Calculated properties

A15 Ti3Hg in Pm-3n
functional: r²SCAN
density of states at the Fermi level with spin-orbit coupling: 0.83 per eV per atom

AgBiZnO4 in Imma
functional: r²SCAN + SOC
remark: The undoped crystal's own electrons and holes change the coefficient by 10 μV/K or more up to 10²¹ per cm³ at 300 K, up to 10²¹ at 600 K and up to 10²¹ at 900 K, and the second set's often at heavier doping and lower temperature too. Those values, of which some even have their sign reversed, hang on the overlap, and on giving electrons and holes the same relaxation time. r2SCAN can close a real gap. HSE06 gives these bands a gap of 0.37 eV; The holes are so heavy that they may hop rather than move in bands, which the calculation assumes
intrinsic c-axis thermopower at 300 K: -43 μV/K
intrinsic c-axis thermopower at 600 K: -60 μV/K
intrinsic c-axis thermopower at 900 K: -68 μV/K

SrRh2F11 in I4/mcm, (112) surface, ending in F over 2 F, 2 F and Rh
functional: r²SCAN
Δz of surface F (positive away from the slab center): 0.09 angstrom

Li4Ca3Si2N6 in C2/m
functional: an estimate of Ce³⁺'s light (r²SCAN+U ΔSCF and a learned potential's force constants, scaled to measurement)
predicted energy of the 5d–4f luminescence of Ce³⁺: 1.37 eV

Cu5AgAl6Si11P20Se4 in P1
functional: HSE
net magnetization: 0.0 Bohr magnetons per atom

Mg2Co3MnS8 in R-3m
functional: r²SCAN
remark: metallic, and in good metals electrons carry most of the heat
Pugh's ratio B/G: 2.75
longitudinal wave velocity: 6.13 km/s
transverse wave speed cT: 3.03 km/s
mean sound velocity vm: 3.40 km/s
θD: 392 K
minimum lattice thermal conductivity: 1.0 W/m·K

film of HfSi on Ga2AsP(001)
functional: r²SCAN
interfacial energy: 0.873 J/m^2

m-HfO2, S_{O}-Mg_{Hf}
functional: HSE
remark: Mg_Hf–S_O(+6) may not be converged
metastable ε(+6/+5) − Ev: 2.96 eV
metastable Ec − ε(+6/+5): 2.73 eV

ordered Mg0.25Zn0.75O in Pmn21, V_{O} defect, 2a position (0, 0.17, 0.62), optimal growth conditions for forming this defect
functional: r²SCAN with HSE06 band edges
remark: further charges may be stable
formation energy at the VBM for charge state +2: -2.60 eV
formation energy at the VBM for charge state +1: -0.47 eV
formation energy at the VBM for charge state 0: 1.28 eV

NaIrCl6 in C2/c
functional: r²SCAN+rVV10
net magnetization: 0.0 Bohr magnetons per atom

Ba3GaAs3 in Cmce
functional: r²SCAN+rVV10
enthalpy of formation: -1.2 eV/atom

Cr(NH3)2F3 in C2/m
functional: r²SCAN+U+rVV10
TMF: 64 K
Curie–Weiss temperature: -64 K

AgSnO(AsO4) in C2/c, Si_{As} defect
functional: r²SCAN with HSE06 band edges
remark: further charges may be stable
ZPL position for electron capture by a center of charge 0: 1.16 eV
E_rel (e⁻ capture at q = 0): 0.83 eV
average vibrational quantum for electron capture by a centre of charge 0: 55 meV
lower bound on the Huang–Rhys factor S for electron capture in charge state 0: 15.0
classical barrier for nonradiative electron capture in the 0 charge state: 0.03 eV

Ba5AuZn4 in P4/mmm
functional: r²SCAN
remark: metallic, and in good metals electrons carry most of the heat
Pugh's ratio B/G: 1.63
longitudinal wave velocity: 2.82 km/s
transverse wave speed cT: 1.64 km/s
mean sound velocity vm: 1.82 km/s
θD: 168 K
minimum lattice thermal conductivity: 0.33 W/m·K

SrGa2Sn4 in Cmmm
functional: r²SCAN
CIE L*: 87
redness (a*): 0.00
CIELAB yellow-blue coordinate b*: 1
chroma C*: 1

CuMnSBr in Pmn21
functional: r²SCAN+U+rVV10
cell volume per atom: 22 Å^3/atom

Y2C3N6 in C2/m, under biaxial strain of -2.4% in the (001) plane
functional: GGA-PBEsol
E(ε) − E(0): 8.295 meV/atom
mean biaxial stress (tension positive): -4.450 GPa

Ag2GeF6 in P21/c
functional: r²SCAN
elastic stiffness C46: -0.5 GPa

Y2V4Ga3C3 in C2/c
functional: r²SCAN
net magnetization: 0.1 Bohr magnetons per atom

Cu2Cr3GeS8 in R-3m
functional: HSE
calculated bandgap energy: 0.0 eV

CaRuO4F in C2/m
functional: r²SCAN
Ru quadrupolar coupling magnitude: 159 MHz
highest ν_NQR(Ru): 47.6 MHz
electric field gradient Vzz at F: -1.26 ×10²¹ V/m²
fluorine electric field gradient (EFG) asymmetry parameter: 0.60

Rh2Pt4Sb in C2/m
functional: r²SCAN
calculated bandgap energy: 0.0 eV

Fe2(HPO3)F2 in Pnma
functional: r²SCAN+U
dE_g/dP: -16.8 meV/GPa
calculated slope of Eg versus the natural logarithm of volume: 1.25 eV
calculated direct band gap deformation potential ∂Eg,dir/∂ln V: 1.25 eV
d ln M/d ln V: 0.03
B: 74.5 GPa

CaRhGa2 in Pnma
functional: r²SCAN
reflectance at 450 nm: 48 %
reflectance at 550 nm: 52 %
reflectance at 633 nm: 55 %
reflectance at 650 nm: 55 %